Computed values

Q: What does hybrid DFT (HSE06) give for Fe on Ga's site next to Zr on Ga's site in β-Ga2O3 in C2/m?
A: The net spin magnetic moment m_s at defect charge +1 is 5 μ_B and the net spin magnetic moment m_s at defect charge 0 is 4 μ_B.

Q: What does hybrid DFT (HSE06) give for RhCu6Pt in P-6m2 (remark: without LO-TO splitting)?
A: The ω_max(Γ) is 238 cm-1.

Task: estimate the r²SCAN with HSE06 band edges result for tin replacing bismuth (SnBi) in LuBiO3 in C2/c.
Answer: transition level (-/+) below E_c 1.69 eV

Q: What does B1WC give for SnSiN2 in Ima2?
A: The theoretical direct gap E_g,dir is 2.446 eV.

Q: What does DFT (r2SCAN) give for CaCuO2 in Cmmm (300 K)?
A: The a-axis lattice thermal conductivity is 6.1 W/m·K, the κ_lat (b axis) is 7.1 W/m·K and the κ_lat (c axis) is 6.7 W/m·K.

Task: estimate the r²SCAN+SOC result for electrons in LaAg3Se3 in R-3.
Answer: thermoelectric power at 900 K and a carrier density of 1e+18 cm⁻³ -444 μV K⁻¹, thermoelectric power at 900 K and a carrier density of 1e+19 cm⁻³ -252 μV K⁻¹ and thermoelectric power at 900 K and a carrier density of 1e+20 cm⁻³ -98 μV K⁻¹

Q: What does r²SCAN with HSE06 band edges give for tin replacing bismuth (SnBi) in KBi2CuS4 in Cmc2_1 (Wyckoff position 4a at (0, 0.35, 0.21), chemical potentials most favourable to the defect) (remark: further charges may be stable)?
A: The defect formation energy of the +1 charge state for E_F at the valence band edge is 0.14 eV and the defect formation energy of the -1 charge state for E_F at the valence band edge is 1.65 eV.

Q: What does DFT (r2SCAN) give for Li6TeO6 in R-3?
A: The per-atom electron population of the occupied Te(5s) states is 0.7, the centre of gravity of the occupied Te 5s states with respect to the top of the valence band is -8.61 eV, the per-atom electron population of the occupied Te(5p) states is 1.3, the centre of gravity of the occupied Te 5p states with respect to the top of the valence band is -4.76 eV, the per-atom electron population of the occupied O(2p) states is 5.2 and the centre of gravity of the occupied O 2p states with respect to the top of the valence band is -1.78 eV.

Q: What does r²SCAN+rVV10 give for rhombohedral NaN3(11-20) with an orthorhombic FeAl6(001) overlayer?
A: The shortest nearest-neighbor distance across the interface is 1.93 Å and the interface dipole potential step ΔV is 1.65 eV.

Q: What does DFT (LDA) give for Bi2TlO4F in C2/m?
A: The theoretical bandgap energy is 1.57 eV.

Q: What does r²SCAN+rVV10 give for Gd3NSe3 in Pnma?
A: The ρ_calc is 7.28 g/cm3, the energy relative to the most stable decomposition products is -8 meV atom⁻¹ and the cohesive energy of the solid is 5.79 eV atom⁻¹.

Task: estimate the DFT (r2SCAN) result for spinel Lu2MnS4.
Answer: average volume per atom 23.1 Å³/atom
When it is measured, the volume is 23.26 Å³/atom (diffraction).

Q: What does DFT (r2SCAN) give for TaCrMn4 in F-43m?
A: The unscreened free-carrier plasma energy ħω_p is 2.02 eV, the position of the lowest plasmon resonance is 16.75 eV, the solar-weighted absorptance of an optically thick sample is 39 %, the visible light transmittance of a 10 nm film is 17 % and the average interband contribution to Im(ε) in the 800–2500 nm range is 53.

Task: estimate the DFT (PBEsol) result for In2B3N5 in I-4m2 (under 8 GPa) (remark: doubtful).
Answer: hole effective mass m_h* harmonically averaged over directions 0.429 m_0

Task: estimate the HSE06+D3 result for Sb16Se21S3 in P-1.
Answer: theoretical minimum direct band gap 1.42 eV, theoretical band gap in the presence of spin-orbit coupling 1.31 eV, ρ_calc 6.07 g/cm3 and energy relative to the most stable decomposition products 1 meV atom⁻¹

Task: estimate the DFT (r2SCAN) result for Ti2Pd2GaAl in P-6m2.
Answer: theoretical bandgap energy 0.00 eV

Q: What does r²SCAN+rVV10 give for AgGeTeSe in P4mm?
A: The ρλ along the worst axis is 699 ×10⁻¹⁶ Ω m².

Task: estimate the r²SCAN+SOC result for BeZnSn2As4 in I-42m (remark: The undoped crystal's own electrons and holes change the coefficient by 10 μV/K or more up to 10¹⁸ per cm³ at 600 K and up to 10¹⁹ at 900 K, and the second set's often at heavier doping and lower temperature too. Those values, of which some even have their sign reversed, hang on the gap, and on giving electrons and holes the same relaxation time. r2SCAN usually makes a gap too narrow. HSE06 gives these bands a gap of 0.73 eV).
Answer: intrinsic conductivity per unit relaxation time (σ/τ) at room temperature 0.00059 ×10¹⁸ per Ω m s, intrinsic conductivity per unit relaxation time (σ/τ) at T = 600 K 0.076 ×10¹⁸ per Ω m s and intrinsic conductivity per unit relaxation time (σ/τ) at T = 900 K 0.54 ×10¹⁸ per Ω m s

Task: estimate the DFT (r2SCAN) result for TaVW in Imma.
Answer: theoretical band gap in the presence of spin-orbit coupling 0.00 eV

Task: estimate the DFT (r2SCAN) result for USi3 in Pm-3m.
Answer: imaginary part of the interband dielectric function at 3 eV 20 and imaginary part of the interband dielectric function at 5 eV 12

Task: estimate the DFT (r2SCAN) result for the (11-1) surface plane of Ca2MoRe2O12 in C2/c.
Answer: surface energy 0.30 J/m2

Q: What does PET-OMAD-S (machine-learned potential) give for PdBaAs in P-6m2 (at the lattice parameters of LiBaAs)?
A: The modulus of rigidity (Hill average) is 21.74 GPa, the Young's modulus (Voigt–Reuss–Hill average) is 56.57 GPa, the C11 is 85.64 GPa, the C12 is 45.89 GPa, the C13 is 27.83 GPa and the C33 is 62.94 GPa.

Task: estimate the DFT (r2SCAN) result for V2MoPt8 in C2/m.
Answer: plasma frequency 2.39 eV, rms band velocity at the Fermi level 2.17 ×10⁵ m/s, ρ·λ 20.9 ×10⁻¹⁶ Ω m², minimum unscreened plasma frequency 1.70 eV, highest plasma frequency ω_p in any direction 2.97 eV and ρλ along the most favorable axis 13.5 ×10⁻¹⁶ Ω m²

Task: estimate the DFT (r2SCAN) result for Ta4Cu3AgAl4 in P2/m.
Answer: D(E) averaged from about 0.4 eV below to about 0.4 eV above E_F 0.524 states/eV per atom, highest Γ-point phonon frequency of the simulation cell 503.7 cm-1 and formation energy referenced to the Imma phases of TaCuAl and TaAgAl 5.920 meV atom⁻¹

Task: estimate the DFT (PBEsol) result for Ti2C in I41/amd.
Answer: D(E) averaged from about 0.4 eV below to about 0.4 eV above E_F 0.521 states/eV per atom

Task: estimate the DFT (r2SCAN) result for the (100) surface of Sc3MgRu2 in P4/mmm (ending in 3 Sc over MgRu2 and, on the other side, ending in MgRu2 over 3 Sc).
Answer: surface energy averaged over both terminations 1.92 J/m2 and directionally averaged mean tensile surface stress f 1.1 N/m

Q: What does hybrid DFT (HSE06) give for chlorine replacing oxygen (ClO) in ScNbO4 in Pnc2 (4c site (0.19, 0.21, 0.29)) (remark: further charges may be stable)?
A: The donor level (0/+) above E_v is 4.06 eV and the donor level (0/+) below E_c is 0.86 eV.

Q: What does r²SCAN+rVV10 give for rhombohedral CdCN2(01-12) with a trigonal Sc2C(0001) overlayer (remark: this method failed a lab check: work of separation)?
A: The interfacial work of separation is 3.35 J/m2.

Q: What does DFT (r2SCAN) give for GdScO3 in Imma?
A: The V_zz(Gd) is -20.0 ×10²¹ V/m², the asymmetry parameter of the electric field gradient at Gd is 0.63, the size of the Gd NMR quadrupolar coupling C_Q is 616 MHz, the position of the highest-frequency peak in the gadolinium NQR spectrum is 328 MHz, the V_zz(Sc) is -2.36 ×10²¹ V/m² and the asymmetry parameter of the electric field gradient at Sc is 0.99.

Task: estimate the MACE-MPA-0 (machine-learned potential) result for CrCoAl in I4mm (remark: doubtful: it relaxed to a cell whose proportions differ from the given one's by over 8%).
Answer: E_f -0.18 eV atom⁻¹

Task: estimate the DFT (r2SCAN) result for the (0001) surface plane of Zr3TlC2Sb in P3m1.
Answer: surface energy 0.35 J/m2

Q: What does r²SCAN+U give for PbBiFeTiO6 in Imm2 (remark: has imaginary modes; without LO-TO splitting)?
A: The ω_max(Γ) is 791 cm-1.
Experiment gives PbBiFeTiO6 (alloy, P4mm) a highest zone-centre phonon of 690.1 cm⁻¹ (fit of the A1(3TO) peak).